r2SCAN+rVV10 predicts that silver monoiodide (AgI) in P6_3mc has a nearest-neighbour Ag–I distance of 2.86 Å.
MVS predicts that In4Hf2SnO12 in P1 has an electron effective mass m* of 0.31 m₀.
r²SCAN predicts that the (100) face of BaSc2F8 in C2/m has a surface energy of 0.40 J/m².
r²SCAN gives a Mn substitutional on Ag in silver indium ditelluride (AgInTe2) in I-42d (1 in 8) a lattice parameter a of 6.517 Å, a c-axis length of 12.90 Å, an avg. dopant–NN distance (4 neighbors) of 2.725 Å and a volume change per atom of 0.441 %.
HSE gives Cr3W(PO4)6 in P1 an optical dielectric constant of 4.01, a n of 2.00, a Δn of 0.093, a normal-incidence reflectivity from ε∞ of 0.111 and an αe of 51.3 Å³ per formula unit.
rev-vdW-DF2 predicts that ScLaPt2Al2 in P-3m1 has a frequency of the lowest Γ-point optical mode (negative values denote imaginary frequencies) of 66.89 cm-1.
PBEsol+DMFT gives Ba2LaRuO6 in R-3 (remark: not the ground state) a maximum PM-phase persistent d-shell moment of 2.394 μ_B and a largest instantaneous d-shell magnetic moment of 2.704 μ_B.
PBEsol+DMFT predicts that LaCoGa3 in I4mm has a maximum PM-phase persistent d-shell moment of 0.328 μ_B, a largest instantaneous d-shell magnetic moment of 1.439 μ_B and a quasiparticle mass enhancement of 1.315.
PET-OMat-S (machine-learned potential) predicts that Pd2Ni2GeSi in P4mm has an arithmetic mean of the Voigt and Reuss shear moduli of 54.13 GPa, a VRH-averaged elastic modulus E of 146.8 GPa, an elastic stiffness c11 of 206.4 GPa, an elastic stiffness c12 of 160.3 GPa, an elastic stiffness c13 of 127.7 GPa and an elastic stiffness c33 of 295.9 GPa.
r2SCAN and r2SCAN+rVV10 predicts that aluminium monoselenide (AlSe) in P-6m2 has an optical dielectric constant of 5.94, an ionic part of the relative permittivity of 1.74, a n of 2.44, a Δn of 0.314, a normal-incidence reflectivity from ε∞ of 0.175 and an αe of 7.42 Å³ per formula unit.
Measurements on MnB2 (P6/mmm) find a volume of 7.93 Å³/atom (diffraction). WC predicts that manganese diboride (MnB2) in P6/mmm has a V/N of 7.5 Å³/atom.
r2SCAN+rVV10 predicts that B2 HoRh (110) on a spinel Mg2GeO4 (110) substrate has a closest atomic contact across the interface of 2.20 Å and a dipole-induced potential shift at the interface of -0.659 eV.
r²SCAN predicts that RhPd3Zn4 in Pmmm has a reflectivity for light of wavelength 450 nm of 50 %, a reflectivity for light of wavelength 550 nm of 52 %, a reflectivity for light of wavelength 633 nm of 58 % and a reflectivity for light of wavelength 650 nm of 59 %.
r2SCAN+rVV10 with HSE06 band edges predicts that PtTeS on MoTeS has a conduction band discontinuity ΔEc (positive if higher in PtTeS) of -0.432 eV.
r2SCAN with HSE06 band edges gives an Os monovacancy in OsSbSe in P2_1/c (remark: further charges may be stable) a no. of unpaired electrons for defect charge 0 of 0.00, a no. of unpaired electrons for defect charge -1 of 1, a no. of unpaired electrons for defect charge -2 of 0.00 and a no. of unpaired electrons for defect charge -3 of 1.
r2SCAN+rVV10 gives BaTa2Se6 in P-31m a calculated bandgap energy of 1.26 eV.
GGA-PBEsol predicts that BiSbNb2O8 in Cm has a one-third of the trace of the high-frequency dielectric tensor of 6.551 and a n∞ (orientational average) of 2.559.
optB88-vdW predicts that Ti2Pd3NiGe3 in Amm2 has an electronic density of states near the Fermi level (within about 0.2 eV) of 0.942 states/eV per atom.
r2SCAN+U predicts that Sr2MnNbO6 in C2/m has a logarithmic volume derivative of the magnetic moment of 0.22 and a hydrostatic bulk modulus of 154 GPa.
Experimentally, V6O11 (P-1) has a formation enthalpy of -4096.8 kJ/mol, or -2.4977 eV/atom (298 K). r2SCAN+U gives Magnéli phase V6O11 an E_form of -2.49 eV per atom.
DFT-LDA gives the (001) face of Rh2MoO6 in P4_2/mnm (18.0 Å film) an electronic density of states near the Fermi level (within about 0.2 eV) of 0.584 states/eV per atom.
r2SCAN+U predicts that LiCoCrO4 in C2/c has an electron mass parallel to the a-axis of 2.4 m₀, a b-axis electron effective mass of 2.5 m₀ and an electron effective mass perpendicular to the ab plane of 16 m₀.
r2SCAN+rVV10 gives PdAu2Sb6 in P-31m a shear modulus of elasticity of 32.8 GPa, a Young's modulus (Y) of 86.9 GPa, a negative ratio of transverse to axial strain of 0.33, a crystal density of 8.94 g/cm^3, a hydrostatic bulk modulus of 82.4 GPa and a universal anisotropy of 0.47.
r2SCAN+rVV10 with HSE06 band edges gives Ga (010)/Si3N4 (10−10) (β-silicon nitride type) an n-type Schottky barrier of 3.18 eV.